KCaBe2(BO3)2F (P-31c) was studied in r2SCAN meta-GGA, where its vibrational free energy (50 K) equals 99 meV/atom, its vibrational free energy (100 K) equals 98 meV/atom, its vibrational free energy (200 K) equals 92 meV/atom, its vibrational free energy (298 K) equals 79 meV/atom, its vibrational free energy (600 K) equals 11 meV/atom and its vibrational free energy (1000 K) equals -129 meV/atom.

Within r²SCAN+rVV10, C$_{4}$H$_{12}$AlLi (P2$_{1}$/c, No. 14) is found to have a volume of 9 Å³/atom. As measured, it has a volume of 9.75 Å³/atom (100 K, diffraction).

Li2SrSiO4 (P3121) was studied in r2SCAN meta-GGA, where its mean Bader charge (Li) equals 0.89 e, its mean Bader charge (Sr) equals 1.62 e, its mean Bader charge (Si) equals 3.29 e and its mean Bader charge (O) equals -1.67 e.

Within r2SCAN meta-GGA, Y4Ag3In (R-3m) (remark: metallic, and in good metals electrons carry most of the heat) is found to have a bulk over shear modulus of 2.68, a longitudinal sound speed of 3.93 km/s, a transverse sound speed of 1.96 km/s, a mean sound speed of 2.20 km/s, a Debye temperature of 226 K and a minimum lattice thermal conductivity of 0.52 W/(m K).